Calculated properties

rev-vdW-DF2 gives a sheet of SnGeSe2 (Pmc21) (2 layers) a cleavage energy of 0.5 J/m^2.
DFT-r2SCAN predicts that LuIrGe (Pnma) has an α_sol (flat surface) of 53 %, a plasmonic quality factor −ε1/ε2 at 633 nm of 0.00, an optical reflectance for 633 nm light of 43 % and a T_vis (daylight, 10 nm thick film) of 30 %.
r2SCAN+rVV10 predicts that MgTiNi2Sb2 (I-42d) has a calculated electronic band gap of 0.4 eV. As measured, MgTiNi2Sb2 (alloy, F-43m) has a band gap of 0.22 eV (thermal activation of electrical conductivity).
r2SCAN+U predicts that MoSbO4 (I41md) has a crystallographic density Dx of 6.48 g/cm^3 and an energy above the lowest-energy combination of other phases of 2 meV per atom.
an independent-particle absorption spectrum (r2SCAN, shifted to HSE06's gap) predicts that silver zinc diphosphate (P42/mnm) has a birefringence at 589 nm of 0.013 and a n(589 nm) of 1.73.
r2SCAN+D4 predicts that Y6Bi2Se5S7 (Pm) has a heat of formation of -1.8 eV per atom.
r2SCAN+rVV10 predicts that spinel manganous ferrite (Fd-3m) has a crystallographic density Dx of 5.11 g/cm^3, an energy above the lowest-energy combination of other phases of 4 meV per atom, an energy of cohesion of 5.36 eV per atom and a D(EF) of 0.04 per eV per atom. Experimentally, it has a density of 4.75 g/cm³.
DFT-r2SCAN predicts that Zn2C (Pn-3m) has a net spin moment of 0.0 Bohr magnetons per atom.